Computed values

| compound | symmetry | case | measured | functional | remark | result |
|---|---|---|---|---|---|---|
| monoclinic PuPtBa2O6 | C2/m | - | - | r2SCAN | - | size of the spin moment per plutonium atom with spin-orbit interaction included 1.97 μ_B; total spin magnetic moment with spin-orbit coupling 1.92 μB per formula unit |
| trigonal Sn2Ge9Si | P3m1 | - | - | PBEsol | - | lowest zone-center optical phonon frequency (negative if imaginary) 32.95 cm⁻¹ |
| Bi on ZnTe(001) | - | - | - | r2SCAN | - | energy per unit interface area 0.498 J/m^2 |
| LiY2Ir | Fm-3m | - | - | r2SCAN | - | Im ε_inter at ħω = 0.5 eV 27; Im ε_inter at ħω = 0.75 eV 22; Im ε_inter at ħω = 1 eV 19; Im ε_inter at ħω = 1.25 eV 16; Im ε_inter at ħω = 1.5 eV 13; Im ε_inter at ħω = 2 eV 10 |
| rhombohedral Al2CuBa | R3m | - | - | r2SCAN | - | volume dependence of the magnetic moment, ∂ln m/∂ln V -1.40; bulk modulus of elasticity 48.3 GPa |
| monoclinic ZrLaOSe2 | C2/m | - | - | r2SCAN | - | formation energy from the elements -2.48 eV per atom |
| monoclinic K3PrP2O8 | P21/m | - | - | r2SCAN | - | average high-frequency dielectric constant ε∞ 2.73 |
| hexagonal Al3Zr3C5 | P63/mmc | single gold impurity atom | - | r2SCAN | it replaces C | ΔH_soln (at solute saturation) 3.36 eV; solute relaxation volume 16.4 Å³ per solute atom |
| trigonal Ag3CsSeS | P3m1 | - | - | r2SCAN+rVV10 | - | electron density-of-states effective mass 0.82 m_0; conduction band effective density of states Nc at 300 K 1.9e+19 cm^-3; E_CB2 − E_CB1 0.30 eV; mh* 0.68 m_0; density-of-states mass md* for holes 1.1 m_0; VB effective density of states at 300 K 3e+19 cm^-3 |
| monoclinic CrCaOTe2 | C2/m | (20-1) slab, terminated by half a layer of Cr, with Te beneath | - | r2SCAN | - | surface energy 0.59 J/m^2 |
| monoclinic C4H10Cl2N6O4Zn | P21/c | at 2 GPa | C4H10Cl2N6O4Zn (P21/c) at ambient pressure: volume = 10.23 Å³/atom (diffraction) | PBEsol | - | V/N 9.4 A^3/atom |
| tetragonal Al3BaGe | I4mm | - | - | r2SCAN | - | mean Bader atomic volume of barium 26.4 Å3; mean Bader atomic volume of aluminum 18.7 Å3; mean Bader atomic volume of germanium 32.9 Å3 |